formula, symmetry, system, method, result, experiment
zircon-type lutetium orthoarsenate (LuAsO4), -, -, PET-OMAD-S (machine-learned potential), wavenumber of the lowest-lying optical phonon at the Brillouin zone centre (negative if imaginary) 95.95 cm^-1; mean coefficient of linear thermal expansion at T = 300 K -0.802 ppm/K; Grüneisen γ(300 K) -0.114; heat capacity at constant pressure (300 K) 114.90 J/(mol K); absolute entropy at 298.15 K 133.38 J/(mol K), -
CaMg₂Sb₂, P3̄m1, -, PET-OMAD-S (machine-learned potential), wavenumber of the lowest-lying optical phonon at the Brillouin zone centre (negative if imaginary) 77.16 cm^-1; mean coefficient of linear thermal expansion at T = 300 K 16.16 ppm/K; basal-plane linear expansion coefficient α_⊥ at 300 K 10.72 ppm/K; c-axis coefficient of thermal expansion (CTE) at 300 K 27.03 ppm/K; Grüneisen γ(300 K) 1.356; heat capacity at constant pressure (300 K) 120.70 J/(mol K), -
NbSiC₂, P4̄m2, -, PET-OMAD-S (machine-learned potential), wavenumber of the lowest-lying optical phonon at the Brillouin zone centre (negative if imaginary) 224.1 cm^-1; mean coefficient of linear thermal expansion at T = 300 K 2.390 ppm/K; Grüneisen γ(300 K) 0.605; heat capacity at constant pressure (300 K) 68.72 J/(mol K); absolute entropy at 298.15 K 62.80 J/(mol K), -
TiSiC₂, P4̄m2, -, GGA-PBEsol, wavenumber of the lowest-lying optical phonon at the Brillouin zone centre (negative if imaginary) 255.5 cm^-1; mean coefficient of linear thermal expansion at T = 300 K 2.107 ppm/K; Grüneisen γ(300 K) 0.513; heat capacity at constant pressure (300 K) 65.36 J/(mol K); absolute entropy at 298.15 K 52.64 J/(mol K), -
hcp Mg, P63/mmc, at 1 GPa, PET-OMAD-S (machine-learned potential), wavenumber of the lowest-lying optical phonon at the Brillouin zone centre (negative if imaginary) 131.4 cm^-1; mean coefficient of linear thermal expansion at T = 300 K 23.57 ppm/K; basal-plane linear expansion coefficient α_⊥ at 300 K 28.84 ppm/K; c-axis coefficient of thermal expansion (CTE) at 300 K 13.02 ppm/K; Grüneisen γ(300 K) 1.570; heat capacity at constant pressure (300 K) 24.14 J/(mol K), "Mg (P63/mmc) at ambient pressure: linear thermal expansion coefficient = 26 10⁻⁶/K (293 to 373 K), linear thermal expansion coefficient = 26 10⁻⁶/K (along c, 293 K), Grüneisen parameter = 1.5, heat capacity = 24.9 J/(mol K) (298.15 K, evaluated compilation); Mg (hcp, P63/mmc) at ambient pressure: linear thermal expansion coefficient = 26.1 10⁻⁶/K (single crystal, in the basal plane, 293 to 373 K, direct dilatometry)"
CaAuAs, F4̄3m, -, GGA-PBEsol, wavenumber of the lowest-lying optical phonon at the Brillouin zone centre (negative if imaginary) 97.16 cm^-1; mean coefficient of linear thermal expansion at T = 300 K 19.43 ppm/K; Grüneisen γ(300 K) 2.327; heat capacity at constant pressure (300 K) 74.88 J/(mol K); absolute entropy at 298.15 K 127.11 J/(mol K), -
Zr₄CN₃, Pm3̄m, -, GGA-PBEsol, wavenumber of the lowest-lying optical phonon at the Brillouin zone centre (negative if imaginary) 209.7 cm^-1; mean coefficient of linear thermal expansion at T = 300 K 5.963 ppm/K; Grüneisen γ(300 K) 1.738; heat capacity at constant pressure (300 K) 157.60 J/(mol K); absolute entropy at 298.15 K 142.88 J/(mol K), -
YCo₂Si₂, I4/mmm, -, PET-OMAD-S (machine-learned potential), wavenumber of the lowest-lying optical phonon at the Brillouin zone centre (negative if imaginary) 174.7 cm^-1; mean coefficient of linear thermal expansion at T = 300 K 8.203 ppm/K; Grüneisen γ(300 K) 1.448; heat capacity at constant pressure (300 K) 108.95 J/(mol K); absolute entropy at 298.15 K 116.50 J/(mol K), -
half-Heusler NbFeBi, F4̄3m, -, PET-OMAD-S (machine-learned potential), wavenumber of the lowest-lying optical phonon at the Brillouin zone centre (negative if imaginary) 182.1 cm^-1; mean coefficient of linear thermal expansion at T = 300 K 8.848 ppm/K; Grüneisen γ(300 K) 1.927; heat capacity at constant pressure (300 K) 70.98 J/(mol K); absolute entropy at 298.15 K 97.77 J/(mol K), -
In₂NP, P3m1, -, PET-OMAD-S (machine-learned potential), wavenumber of the lowest-lying optical phonon at the Brillouin zone centre (negative if imaginary) 63.03 cm^-1; mean coefficient of linear thermal expansion at T = 300 K 4.914 ppm/K; basal-plane linear expansion coefficient α_⊥ at 300 K 0.388 ppm/K; c-axis coefficient of thermal expansion (CTE) at 300 K 13.97 ppm/K; Grüneisen γ(300 K) 0.704; heat capacity at constant pressure (300 K) 86.48 J/(mol K), -
Cu2SiO3, Cmc21, -, PET-OMAD-S (machine-learned potential), wavenumber of the lowest-lying optical phonon at the Brillouin zone centre (negative if imaginary) 52.91 cm^-1; mean coefficient of linear thermal expansion at T = 300 K 8.224 ppm/K; Grüneisen γ(300 K) 0.445; heat capacity at constant pressure (300 K) 110.46 J/(mol K); absolute entropy at 298.15 K 135.18 J/(mol K), -
HfPd₂, I4/mmm, -, GGA-PBEsol, wavenumber of the lowest-lying optical phonon at the Brillouin zone centre (negative if imaginary) 136.3 cm^-1; mean coefficient of linear thermal expansion at T = 300 K 9.925 ppm/K; basal-plane linear expansion coefficient α_⊥ at 300 K 9.210 ppm/K; c-axis coefficient of thermal expansion (CTE) at 300 K 11.36 ppm/K; Grüneisen γ(300 K) 2.166; heat capacity at constant pressure (300 K) 75.15 J/(mol K), -
nickeline (nickel monoarsenide) (NiAs), P6₃/mmc, -, PET-OMAD-S (machine-learned potential), wavenumber of the lowest-lying optical phonon at the Brillouin zone centre (negative if imaginary) 130.8 cm^-1; mean coefficient of linear thermal expansion at T = 300 K 13.02 ppm/K; basal-plane linear expansion coefficient α_⊥ at 300 K 10.13 ppm/K; c-axis coefficient of thermal expansion (CTE) at 300 K 18.82 ppm/K; Grüneisen γ(300 K) 1.996; heat capacity at constant pressure (300 K) 48.20 J/(mol K), -
LiPd₂Sn, Fm3̄m, -, GGA-PBEsol, wavenumber of the lowest-lying optical phonon at the Brillouin zone centre (negative if imaginary) 121.0 cm^-1; mean coefficient of linear thermal expansion at T = 300 K 13.73 ppm/K; Grüneisen γ(300 K) 2.056; heat capacity at constant pressure (300 K) 95.72 J/(mol K); absolute entropy at 298.15 K 140.24 J/(mol K), -
Cd3ZnS4, P-4m2, -, GGA-PBEsol, wavenumber of the lowest-lying optical phonon at the Brillouin zone centre (negative if imaginary) 44.10 cm^-1; mean coefficient of linear thermal expansion at T = 300 K 4.750 ppm/K; Grüneisen γ(300 K) 0.566; heat capacity at constant pressure (300 K) 184.48 J/(mol K); absolute entropy at 298.15 K 277.12 J/(mol K), -
chalcopyrite copper indium selenide (CuInSe2), I4̄2d, -, PET-OMAD-S (machine-learned potential), wavenumber of the lowest-lying optical phonon at the Brillouin zone centre (negative if imaginary) 53.30 cm^-1; mean coefficient of linear thermal expansion at T = 300 K 6.769 ppm/K; Grüneisen γ(300 K) 0.740; heat capacity at constant pressure (300 K) 96.12 J/(mol K); absolute entropy at 298.15 K 162.24 J/(mol K), "linear thermal expansion coefficient = 6.6 10⁻⁶/K (chalcopyrite, 300 K), standard entropy = 163 J/(mol K) (298 K, EMF)"
Ru₃Ni, P6̄m2, -, PET-OMAD-S (machine-learned potential), wavenumber of the lowest-lying optical phonon at the Brillouin zone centre (negative if imaginary) 130.3 cm^-1; mean coefficient of linear thermal expansion at T = 300 K 7.110 ppm/K; basal-plane linear expansion coefficient α_⊥ at 300 K 5.564 ppm/K; c-axis coefficient of thermal expansion (CTE) at 300 K 10.20 ppm/K; Grüneisen γ(300 K) 2.055; heat capacity at constant pressure (300 K) 93.48 J/(mol K), -
In₂GaP₂As, I4̄m2, -, GGA-PBEsol, wavenumber of the lowest-lying optical phonon at the Brillouin zone centre (negative if imaginary) 53.69 cm^-1; mean coefficient of linear thermal expansion at T = 300 K 4.961 ppm/K; Grüneisen γ(300 K) 0.646; heat capacity at constant pressure (300 K) 137.46 J/(mol K); absolute entropy at 298.15 K 196.80 J/(mol K), -
YTlSe₂, R3̄m, -, GGA-PBEsol, wavenumber of the lowest-lying optical phonon at the Brillouin zone centre (negative if imaginary) 46.67 cm^-1; mean coefficient of linear thermal expansion at T = 300 K 17.46 ppm/K; basal-plane linear expansion coefficient α_⊥ at 300 K 13.65 ppm/K; c-axis coefficient of thermal expansion (CTE) at 300 K 25.08 ppm/K; Grüneisen γ(300 K) 1.618; heat capacity at constant pressure (300 K) 99.56 J/(mol K), -
Li2RhIn, F-43m, -, PET-OMAD-S (machine-learned potential), wavenumber of the lowest-lying optical phonon at the Brillouin zone centre (negative if imaginary) 164.1 cm^-1; mean coefficient of linear thermal expansion at T = 300 K 14.51 ppm/K; Grüneisen γ(300 K) 1.402; heat capacity at constant pressure (300 K) 90.36 J/(mol K); absolute entropy at 298.15 K 116.52 J/(mol K), -
pyrite-type iron diselenide (FeSe2), -, -, GGA-PBEsol, wavenumber of the lowest-lying optical phonon at the Brillouin zone centre (negative if imaginary) 144.1 cm^-1; mean coefficient of linear thermal expansion at T = 300 K 8.770 ppm/K; Grüneisen γ(300 K) 1.573; heat capacity at constant pressure (300 K) 68.70 J/(mol K); absolute entropy at 298.15 K 76.47 J/(mol K), "FeSe2 (Pnnm): heat capacity = 72.9 J/(mol K) (298.15 K, quoted from a thermodynamic data assessment), standard entropy = 86.91 J/(mol K) (298.15 K, evaluated compilation)"
geikielite (MgTiO3), R-3, at 2.5 GPa, GGA-PBEsol, wavenumber of the lowest-lying optical phonon at the Brillouin zone centre (negative if imaginary) 227.4 cm^-1; mean coefficient of linear thermal expansion at T = 300 K 7.312 ppm/K; Grüneisen γ(300 K) 1.337; heat capacity at constant pressure (300 K) 91.80 J/(mol K); absolute entropy at 298.15 K 73.35 J/(mol K), "MgTiO3 (R-3) at ambient pressure: linear thermal expansion coefficient = 9.2 10⁻⁶/K (313 to 673 K, commercial dielectric ceramic grade), heat capacity = 91.88 J/(mol K) (298 K); MgTiO3 (geikelite, R-3) at ambient pressure: standard entropy = 74.6 J/(mol K) (298.15 K)"
ScAlN₂, P4/mmm, -, GGA-PBEsol, wavenumber of the lowest-lying optical phonon at the Brillouin zone centre (negative if imaginary) 183.4 cm^-1; mean coefficient of linear thermal expansion at T = 300 K 11.51 ppm/K; basal-plane linear expansion coefficient α_⊥ at 300 K 10.49 ppm/K; c-axis coefficient of thermal expansion (CTE) at 300 K 13.55 ppm/K; Grüneisen γ(300 K) 2.536; heat capacity at constant pressure (300 K) 76.00 J/(mol K), -
Ir₃Ag, P4/mmm, -, PET-OMAD-S (machine-learned potential), wavenumber of the lowest-lying optical phonon at the Brillouin zone centre (negative if imaginary) 95.97 cm^-1; mean coefficient of linear thermal expansion at T = 300 K 7.271 ppm/K; Grüneisen γ(300 K) 2.053; heat capacity at constant pressure (300 K) 96.68 J/(mol K); absolute entropy at 298.15 K 138.92 J/(mol K), -